DFT results

r2SCAN run on LaCoAsO (P4/nmm) (remark: the magnetic order is undecided) finished: magnetic moment = 0.2 μB/atom [experimental value: saturation moment per atom = 0.07 μB (tetragonal ZrCuSiAs-type layered oxypnictide, powder, magnetization)]
r2SCAN run on high-temperature BaSiO3 finished: mass density = 4.41 g/cm3, energy relative to competing phases = 15 meV per atom, cohesion energy = 6.27 eV/atom [experimental value: density = 4.399 g/cm³ (orthorhombic, 298 K)]